First-principles data

Crystal; Symmetry; Case; Functional; Result; experiment
sulvanite-type Cu₃TaSe₄; -; -; HSE06; volume per atom 23.8 A^3/atom; -
K2NaLu3O6; C2/m; -; r²SCAN; "density 6.78 g/cc; ΔE vs. competing phases 25 meV/atom; cohesive energy per atom 5.71 eV/atom"; -
perovskite MgGeO₃; No. 62; -; mBJ; electron band mass 0.46 m0; -
CaRu₂ZrO₆; No. 155; -; LDA; net spin moment 0.00 μB/atom; -
defect chalcopyrite ZnGa₂Se₄; No. 82; +2% biaxial strain in the (001) plane; PBE; low-frequency dielectric constant 11.2; -
Bi₂O₂(TeO₃); No. 36; -; r²SCAN+rVV10; low-frequency dielectric constant 38.2; Bi2O2(TeO3) (Aem2): static permittivity 70 (single crystal, along b, 295 K, AC dielectric measurement)
Tl3SeI; Cmcm; -; HSE06; computed smallest valence-to-conduction band separation at the same k-point 0.97 eV; -
LuRu₃B₂; No. 191; -; r²SCAN; "density 10.77 g/cc; cohesive energy per atom 6.44 eV/atom; Fermi-level density of states 0.59 per eV per atom"; -
HfMoN2; P-6m2; -; SevenNet-l3i5 (machine-learned potential); "single-crystal elastic constant C44 123.5 GPa; Poisson's ratio from the Hill-averaged bulk and shear moduli 0.371; polycrystalline longitudinal sound velocity 6.747 km s⁻¹; isotropic aggregate VS 3.059 km s⁻¹; Debye characteristic temperature from elastic data 461.2 K"; -
Ba₂MnAlAsO₃; No. 129; -; r²SCAN; "density 5.84 g/cc; cohesive energy per atom 5.19 eV/atom"; -
HfZrN2; P-6m2; -; LDA; "average DOS within approximately ±0.2 eV of the Fermi level 0.253 states/eV per atom; average vF 5.104 10⁵ m/s"; -
Rb₂LiScCl₆; No. 225; -; r²SCAN; net spin moment 0.00 μB/atom; -
BaZr₂P₃; No. 164; -; PBEsol; "logarithmically averaged phonon energy ħω_log 20.5 meV; intrinsic London penetration depth 65 nm; clean-limit coherence length 3506 nm; λep⟨(ħω)²⟩ 230 meV²"; -
SrZn2N2; P-3m1; -; PBE; bulk modulus B0 109 GPa; -
GePN₃; No. 4; -; r²SCAN+rVV10; volume per atom 11.8 A^3/atom; -
YAu₂Sn; No. 225; -; optB88-vdW; ΔEf -0.69 eV/atom; -